- NdCuP2 (I-4m2): DFT-PBEsol V/N 17.7 Å3/atom
- SC16 GaAs (Pa-3), -1% uniaxial strain along [110]: DFT-HSE06 V/N 21.0 Å3/atom [experiment: unstrained GaAs (F-43m): volume = 22.59 Å³/atom (diffraction)]
- nickel silicide Ni2Si3 (P63/mmc): MS2 V/N 12.7 Å3/atom
- Cr2Cu2SbS6 (C2/m): r2SCAN+rVV10 V/N 21.0 Å3/atom
- Ni4B3 (Pnma): DFT (LDA) V/N 7.9 Å3/atom [experiment: volume = 8.36 Å³/atom (diffraction)]
- Cu2Al (P-3m1): HISS V/N 12.6 Å3/atom
- manganese iron germanide Mn3FeGe2 (Ibam): DFT-r2SCAN V/N 14.6 Å3/atom
- calcium gold phosphide CaAu4P2 (R-3m): DFT-r2SCAN V/N 19.0 Å3/atom
- marcasite FeTe2 (Pnnm): optB86b-vdW V/N 21.0 Å3/atom [experiment: volume = 21.44 Å³/atom (diffraction)]
- sodium molybdenum oxide NaMoO2 (P63mc): r2SCAN+U V/N 11.8 Å3/atom
- D022 VPt3 (I4/mmm): DFT-r2SCAN V/N 14.7 Å3/atom [experiment: volume = 14.58 Å³/atom (diffraction)]
- vanadium chromium aluminum carbide V3CrAl2C2 (P3m1): DFT-PBEsol V/N 11.5 Å3/atom
- strontium calcium palladium antimonide Sr2CaPd3Sb4 (P-4m2): r2SCAN+rVV10 V/N 25.2 Å3/atom
- Ni3CoInBi intermetallic (P-6m2): DFT-r2SCAN V/N 14.2 Å3/atom
- RbFe(SeO4)2 (P321): r2SCAN+U V/N 16.1 Å3/atom
- ScZrIr2 intermetallic (P4/mmm): DFT-HSE06 V/N 17.1 Å3/atom
- NaIn2PuBr6 (R3): r2SCAN+rVV10 V/N 34.2 Å3/atom
- Cd4Zn2STe5 (P3m1): PBE0-1/3 V/N 31.2 Å3/atom
- calcium silver oxide Ca3AgO (Pm-3m): DFT-r2SCAN V/N 22.2 Å3/atom
- manganese tantalum selenide Mn2TaSe6 (P-31m): DFT-r2SCAN V/N 23.1 Å3/atom
- Rb2VBr4Cl2 (I4/mmm): r2SCAN+U+rVV10 V/N 29.4 Å3/atom
- rubidium lithium oxide RbLiO (F-43m): DFT-r2SCAN V/N 18.9 Å3/atom [experiment: RbLiO (Pnma): volume = 17.11 Å³/atom (diffraction)]
- TaAu3 intermetallic (Fm-3m): HISS V/N 17.1 Å3/atom
- nickel platinum chloride NiPtCl6 (P-31c): r2SCAN+U+rVV10 V/N 22.1 Å3/atom
- NiGaSe2 (P-4m2), at 6 GPa: mBEEF V/N 19.5 Å3/atom
- GeO2 (P-62c): DFT-HSE06 V/N 17.5 Å3/atom [experiment: GeO2 (P42/mnm): volume = 9.20 Å³/atom (diffraction)]
- chalcopyrite-type NaPN2: r2SCAN+rVV10 V/N 10.7 Å3/atom [experiment: volume = 10.78 Å³/atom (diffraction)]
- ReRu (P-6m2): DFT-r2SCAN V/N 14.1 Å3/atom
- SnTe (R3m): r2SCAN+rVV10 V/N 31.9 Å3/atom [experiment: SnTe (Fm-3m): volume = 31.55 Å³/atom (diffraction)]
- TiTa intermetallic (P4/mmm): DFT-r2SCAN V/N 17.4 Å3/atom
- Mn3Pd2 intermetallic (Cmcm): r2SCAN+rVV10 V/N 14.6 Å3/atom
- PtTeClF (P-1): rev-vdW-DF2 V/N 20.8 Å3/atom